{"compound": "K3AcSb2O6", "space_group": "P-3m1", "method": "r2SCAN shifted to the HSE06 gap", "optical absorption edge at 1 μm⁻¹ (direct transitions only) [eV]": 4.44, "theoretical optical absorption onset relative to Eg [eV]": 0.35, "optical absorption edge at 10 μm⁻¹ (direct transitions only) [eV]": 4.48, "direct optical absorption coefficient α at λ = 589 nm [per μm]": 0.00, "ideal PCE at 0.5 μm absorber thickness (direct transitions only) [%]": 0.0}
{"compound": "PdRhTe2", "space_group": "P-3m1", "system": "(10-10) slab", "method": "r2SCAN", "work function Φ [eV]": 4.87}
{"compound": "Zn2P2S6", "space_group": "P-1", "method": "r2SCAN+SOC", "spin-orbit-induced spin splitting in the valence band [meV]": 0.00, "valence-band linear Rashba/Dresselhaus spin-splitting coefficient [eV Å]": 0.00, "spin-orbit-induced spin splitting in the conduction band [meV]": 0.00, "linear spin-splitting coefficient of the conduction band [eV Å]": 0.00}
{"compound": "Sc2HfCo3", "space_group": "P4/mmm", "method": "r2SCAN", "magnetic moment per atom [μB per atom]": 0.21}
{"compound": "PrB4", "space_group": "P4/mbm", "method": "r2SCAN", "remark": "4f moments left out", "magnetic moment per atom [μB per atom]": 0.00, "observed": "saturation moment per atom = 0.42 μB (magnetization)"}
{"compound": "Hf2Cr3Al", "space_group": "R-3m", "method": "r2SCAN", "C11 [GPa]": 161, "C12 [GPa]": 44.2, "C13 [GPa]": 55.1, "C33 [GPa]": 212, "C44 [GPa]": 77.3, "C14 [GPa]": 12.4}
{"compound": "Cs2SnSe3", "space_group": "C2/m", "system": "at 300 K", "method": "r2SCAN+rVV10", "phonon frequency below which 50% of the heat is carried for a grain size of 100 nm [cm^-1]": 24, "phonon frequency below which 90% of the heat is carried for a grain size of 100 nm [cm^-1]": 66}
{"compound": "ordered PtSe1.5S0.5", "space_group": "P2/m", "method": "optB88-vdW", "remark": "doubtful: it includes the strain energy of another functional's geometry", "E_f [eV per atom]": -0.39}
{"compound": "ordered Cd0.2Zn0.8Te0.8S0.2", "space_group": "Imm2", "system": "temp. 300 K", "method": "r2SCAN+rVV10", "phonon frequency at which cumulative κ_lat reaches 50% of the total [cm^-1]": 31, "phonon frequency at which cumulative κ_lat reaches 90% of the total [cm^-1]": 71}
{"compound": "Na2H16SO12", "space_group": "P-1", "system": "+0.75% biaxial strain in the (001) plane", "method": "rVV10", "strain energy per atom [meV per atom]": 0.156, "average in-plane stress (tensile positive) [GPa]": 0.398}
{"compound": "4H-SiC", "space_group": "P63mc", "system": "Be_Si center, Wyckoff position 2b at (1/3, 2/3, 0.25)", "method": "DD-RSH-CAM", "zero-phonon energy for electron capture at a centre of charge -1 [eV]": 2.00, "structural relaxation energy after a defect of charge -1 captures an electron [eV]": 0.69, "average phonon energy ⟨ħω⟩ for electron trapping at a defect of charge -1 [meV]": 70, "S (Huang–Rhys, lower bound) for e⁻ capture at q = -1": 9.8, "classical barrier height Eb for radiationless electron capture at defect charge -1 [eV]": 0.62, "emission peak energy for radiative electron capture in charge state -1 [eV]": 1.31}
{"compound": "Ca2BiMnO6", "space_group": "Cmc21", "method": "r2SCAN+U", "mean Ca Bader volume [Å³]": 12.0, "mean Bi Bader volume [Å³]": 20.1, "mean Mn Bader volume [Å³]": 8.0, "mean O Bader volume [Å³]": 15.5}
{"compound": "GdAlH6", "space_group": "R-3m", "method": "r2SCAN shifted to the HSE06 gap", "n(0)": 2.40, "ion-clamped dielectric constant": 5.74, "index of refraction n for 589 nm light": 2.54, "long-wavelength refractive-index anisotropy": 0.005, "double refraction for 589 nm light": 0.008, "Abbe value": 12}
{"compound": "Y2Zr2O7", "space_group": "P1", "method": "HSE06", "theoretical smallest direct gap [eV]": 5.51, "bandgap calculated with spin–orbit coupling (SOC) [eV]": 5.47}
{"compound": "SrGeO4H2", "space_group": "I-42d", "method": "r2SCAN", "theoretical band gap [eV]": 4.98}
{"compound": "monoclinic Ni3Sn4(001) contact to cubic SrZrO3(100)", "method": "r2SCAN+rVV10 with HSE06 band edges", "remark": "this method failed a lab check: a barrier's change between two metals on one substrate", "n-type Schottky barrier [eV]": 1.56, "p-type Schottky barrier [eV]": 3.29}
{"compound": "hexagonal LaBr3", "space_group": "P63/m", "method": "B3LYP", "theoretical smallest direct gap [eV]": 4.96, "observed": "optical gap = 5.4 eV (10 K, synchrotron luminescence excitation spectra)"}
{"compound": "TlSe", "space_group": "Fm-3m", "method": "r2SCAN, from the Fermi surface", "mean intraband plasma frequency [eV]": 6.13}
{"compound": "CaAl2Se4", "space_group": "Cccm", "system": "p-type transport", "method": "HSE06+SOC", "thermopower at 600 K for a doping level of 1e+18 cm⁻³ [uV/K]": 672, "thermopower at 600 K for a doping level of 1e+19 cm⁻³ [uV/K]": 474, "thermopower at 600 K for a doping level of 1e+20 cm⁻³ [uV/K]": 281, "thermopower at 600 K for a doping level of 1e+21 cm⁻³ [uV/K]": 112}
{"compound": "SnWO4", "space_group": "Ama2", "method": "r2SCANh", "theoretical band gap [eV]": 1.87, "observed": "SnWO4 (β, P213): optical gap = 2.91 eV (powder, microcubes)"}
{"compound": "LiCuMgSiS4", "space_group": "I-4", "method": "r2SCAN", "modulus of elasticity in shear [GPa]": 25, "Young modulus [GPa]": 66}
{"compound": "BaAg2CuF6", "space_group": "P21/c", "method": "r2SCAN", "E_f [eV per atom]": -2.21}
{"compound": "V2Pt9Ag", "space_group": "P4/mmm", "method": "r2SCAN+SOC", "MAE density [MJ/m³]": 2.85, "magneto-crystalline anisotropy energy E_MCA [meV per magnetic atom]": 1.6}
{"compound": "AlTi4Mo16S32", "space_group": "P-43m", "system": "double counting: fixed, bands: r2scan, kelvin: 600", "method": "r2SCAN+DMFT at 600 K with a fixed double counting", "magnetic-ion contribution to the states at the poorer edge of the DMFT gap (0 if there is no gap or a wide band sets it) [%]": 0.00}
{"compound": "chalcostibite CuSbS2", "system": "(100) plane strained biaxially by +2.4%", "method": "PET-OMat-S+D3(BJ) (machine-learned potential)", "strain energy per atom [meV per atom]": 8.945, "average in-plane stress (tensile positive) [GPa]": 2.826}
{"compound": "Li2ZrF6", "space_group": "P-31m", "method": "r2SCANh", "E_f [eV per atom]": -3.73}
{"compound": "C", "space_group": "Fd-3m", "system": "Sn_C center", "method": "r2SCAN with HSE06 band edges", "number of unpaired spins in charge state +1": 1, "number of unpaired spins in charge state 0": 0.00}
{"compound": "BaMgO2", "space_group": "P4/nmm", "system": "(100) surface, 7.8 Å film", "method": "r2SCAN", "surface energy per unit area [J m⁻²]": 0.97}
{"compound": "La2Mg3Ag2", "space_group": "C2/m", "method": "r2SCAN", "electric field gradient Vzz at La [×10²¹ V/m²]": 4.13, "EFG asymmetry parameter η at the La site": 0.43, "absolute value of eQV_zz/h at the lanthanum nucleus [MHz]": 20.6, "highest pure quadrupole resonance frequency of lanthanum [MHz]": 4.33, "electric field gradient Vzz at Ag [×10²¹ V/m²]": 10.7, "EFG asymmetry parameter η at the Ag site": 0.22}
{"compound": "Fe2Ni3Rh3", "space_group": "Pmmm", "method": "r2SCAN", "electric field gradient Vzz at Fe [×10²¹ V/m²]": 1.70, "EFG asymmetry parameter η at the Fe site": 0.78}
{"compound": "Al3As2Sb", "space_group": "I-4m2", "system": "+1.5% biaxial strain in the (110) plane", "method": "r2SCAN", "strain energy per atom [meV per atom]": 3.659, "average in-plane stress (tensile positive) [GPa]": 1.543}
{"compound": "rutile ZnF2", "space_group": "P42/mnm", "system": "electrons", "method": "HSE06+SOC", "thermopower at 600 K for a doping level of 1e+18 cm⁻³ [uV/K]": -482, "thermopower at 600 K for a doping level of 1e+19 cm⁻³ [uV/K]": -287, "thermopower at 600 K for a doping level of 1e+20 cm⁻³ [uV/K]": -115}